We ran DFT (PBEsol) on Bi2 Ca1 Mg2 (space group P-3m1, trigonal) (P = 4 GPa) and found that its mean electron mass is 0.28 m_e.

When La3Zn2Sb3O14 (space group R-3m) is calculated with DFT (r2SCAN), the theoretical band gap is 2.95 eV.

We ran r2SCAN+D4 on Ga1 H1 Te1 (space group Cmc21, orthorhombic) and found that its density is 4.96 g/cm³ and its energy above competing phases is 67 meV/atom.

When Ge6 Rh7 Zr4 (space group Im-3m, cubic) is calculated with DFT (r2SCAN), the density is 9.32 g/cm³, the cohesive energy is 5.86 eV/atom and the states at Fermi level is 0.31 per eV per atom.

We ran r2SCAN+rVV10 on Ga1 Ni1 V6 (space group Pm-3, cubic) and found that its density is 7.01 g/cm³, its cohesive energy is 4.89 eV/atom and its states at Fermi level is 1.06 per eV per atom.

We ran DFT (r2SCAN) on the (001) surface of BaAcPd2P2 (space group P21) and found that its surface energy is 0.84 J/m2.

We ran DFT (PBE) on Bi3 Ge1 S7 Sb1 (space group P3m1, trigonal) and found that its theoretical band gap is 0.55 eV.

We ran DFT (r2SCAN) on Hg1 S2 Ta1 (space group P-6m2, hexagonal) and found that its density is 8.20 g/cm³, its energy above competing phases is 33 meV/atom, its cohesive energy is 4.47 eV/atom and its states at Fermi level is 0.55 per eV per atom.

When pyrite-type SiN2 is calculated with DFT (r2SCAN), the density is 4.26 g/cm³, the energy above competing phases is 375 meV/atom and the cohesive energy is 5.37 eV/atom.

We ran DFT (r2SCAN) on Be2 Cu5 Mn1 (space group P4/mmm, tetragonal) and found that its largest atomic moment is 3.94 μB, its magnetisation is 0.00 T, its size of the spin polarisation at Fermi level is 0.0 % and its lead of parallel spins over the best other order is -60 meV per magnetic atom.

When P1 Rb1 S5 Ti1 (space group C2/m, monoclinic) is calculated with hybrid DFT (HSE06), the theoretical least direct gap is 2.28 eV.

In the lab, Be2SiO4 (R-3) shows a band gap of 8.5 eV (single crystal, 300 K, estimate from VUV reflection and luminescence excitation spectra). We ran hybrid DFT (HSE06) on Be2SiO4 (beryllium silicate) (space group I-42d, tetragonal) and found that its theoretical least direct gap is 8.12 eV.

We ran r2SCAN+rVV10, at 300 K with vibrations on C1 Gd2 La4 Pb2 (space group I4/mmm, tetragonal) and found that its volume at 300 K with vibrations by r2SCAN is 28.87 Å³ per atom.

We ran HSEsol on Ca1 Cd1 P2 Sr1 (space group Cmc21, orthorhombic) and found that its net moment is 0.00 μB/atom.

We ran PBE+D3(BJ) on a two-dimensional crystal of Mo1 Se1 Te1 (space group P63mc, hexagonal) (number of layers: 3) and found that its cleavage energy is 0.68 J/m2.

We ran DFT (r2SCAN) on Cs2CrCl4 (cesium tetrachlorochromate(II)) (space group Cmce, orthorhombic) and found that its density is 3.39 g/cm³ and its cohesive energy is 3.40 eV/atom.